Laboratory data

compound, source, volume of the conventional unit cell [Å³]
"Pt (fcc, Fm-3m, 4 atoms per cell, 298 K)", measured, 60.74
"BaU2O7 (tetragonal, I41/amd, 40 atoms per cell)", measured, 607.2
"CrTa3S6 (P6322, 20 atoms per cell, 293 K, single crystal X-ray diffraction)", measured, 344.4
"CoTe (NiAs type (B8), P63/mmc, 4 atoms per cell)", measured, 70.73
"KBr (Fm-3m, Z = 4, diffraction)", measured, 287.5
"Ca6FeN5 (P63/mcm, Z = 2)", measured, 415.4
"AgCl (rock salt, Fm-3m, 8 atoms per cell)", measured, 171.7
"CH3N2S (C2/c, 112 atoms per cell, diffraction)", measured, 1281
"Ta3P (P42/nbc, 32 atoms per cell, diffraction)", measured, 517.1
"SrSn2As2 (R3m, hexagonal axes, Z = 3, diffraction)", measured, 409.1
"Ca(OH)2 (portlandite, P-3m1, 5 atoms per cell)", measured, 54.49
"Na2Cs (hexagonal Laves-type, P63/mmc, Z = 4, 223 K)", measured, 699